First-principles data

formula; symmetry; theory; spin moment of Fe [μB]; observed
Ba2BiFeS5; Pnma; AM05; 3.16; ordered moment = 3.78 μB (orthorhombic Pnma, for Fe, neutron powder diffraction)